First-principles data

NiP2O7 (space group C2); r²SCAN+U; cell volume per atom 12 A^3/atom
PbCu3V2O8Cl2 (space group Ibam); r2SCAN; cell volume per atom 14 A^3/atom; vs expt.: volume = 14.53 Å³/atom (diffraction)
ZnV2O4 (space group P1); r²SCAN+U; cell volume per atom 11 A^3/atom; vs expt.: ZnV2O4 (Fd-3m): volume = 10.62 Å³/atom (diffraction)
Mn3Pt (space group P-4m2); r2SCAN; cell volume per atom 15 A^3/atom; vs expt.: Mn3Pt (Pm-3m): volume = 14.08 Å³/atom (diffraction)
InBr2I (space group No. 194); SevenNet-l3i5 (machine-learned potential) (remark: doubtful: it relaxed to a cell whose proportions differ from the given one's by over 8%); cell volume per atom 47 A^3/atom
RbCdPO4 (space group No. 11); r2SCAN; cell volume per atom 16 A^3/atom
beta-TeO3, uniaxially strained by -0.8% along [0001]; HSE06; cell volume per atom 12 A^3/atom; vs expt.: unstrained TeO3 (R-3c): volume = 11.27 Å³/atom (diffraction)
SmHfZr4GeNbO16 (space group No. 1); r2SCAN; cell volume per atom 11 A^3/atom
Ta4AgSe2 (space group I4/mmm); r²SCAN+rVV10; cell volume per atom 18 A^3/atom
BaPbF6 (space group No. 148); PET-MAD-S 1.6 (machine-learned potential); cell volume per atom 15 A^3/atom; vs expt.: BaPbF6 (R-3m): volume = 15.08 Å³/atom (diffraction)
ScNi2Si (space group No. 194); r2SCAN; cell volume per atom 14 A^3/atom
Ga7AlTeSe7 (space group No. 156), uniaxially strained by +0.5% along [1-100]; rev-vdW-DF2; cell volume per atom 26 A^3/atom
InB3P4 (space group R3m), at 10 GPa; LDA; cell volume per atom 13 A^3/atom
PbSnSSe (space group No. 160), P = 1 GPa; r2SCAN; cell volume per atom 26 A^3/atom
Eu2GeSe4 (space group No. 4); r²SCAN+rVV10; cell volume per atom 27 A^3/atom; vs expt.: volume = 28.02 Å³/atom (diffraction)
D022 VNi3 (space group I4/mmm), -0.75% biaxial strain in the (001) plane; TM; cell volume per atom 11 A^3/atom; vs expt.: unstrained VNi3 (I4/mmm): volume = 11.14 Å³/atom (diffraction)
SnGe3C6 (space group Imm2); PET-MAD-S 1.6 (machine-learned potential); cell volume per atom 11 A^3/atom
C2H8FN4O4P (space group No. 9); PET-OMat-S+D3(BJ) (machine-learned potential); cell volume per atom 9 A^3/atom; vs expt.: volume = 9.40 Å³/atom (120 K, diffraction)
Cu3B7O13 (space group F-43c); r²SCAN+U; cell volume per atom 9 A^3/atom
Mg3Al2Si3O12 (space group Ia-3d); revTPSS; cell volume per atom 9 A^3/atom; vs expt.: volume = 9.36 Å³/atom (100 K, diffraction)
Mg7MnTa16O48 (space group No. 69); HSE06; cell volume per atom 11 A^3/atom
LuHAt2 (space group P63/mmc); HSE06+D3; cell volume per atom 28 A^3/atom
PtHg2 (space group P4/mmm); vdW-DF2; cell volume per atom 26 A^3/atom; vs expt.: volume = 21.33 Å³/atom (diffraction)
La2O2Te (space group P-3m1); PBEsol; cell volume per atom 22 A^3/atom; vs expt.: La2O2Te (I4/mmm): volume = 22.26 Å³/atom (diffraction)
ScNiRhSi2 (space group No. 119); r2SCAN; cell volume per atom 15 A^3/atom
half-Heusler HfPtGe; r2SCAN; cell volume per atom 19 A^3/atom
Na2CuCr2O8 (space group P-1); r²SCAN+U+rVV10; cell volume per atom 13 A^3/atom
V4NbC4 (space group I4/m); r2SCAN; cell volume per atom 10 A^3/atom
AlBN2 (space group No. 166); r2SCAN; cell volume per atom 9 A^3/atom
YScW10 (space group No. 12); GAM; cell volume per atom 17 A^3/atom
BaHoAgSe2S (space group No. 63); r²SCAN+rVV10; cell volume per atom 25 A^3/atom
V2CS (space group No. 194); PBEsol; cell volume per atom 11 A^3/atom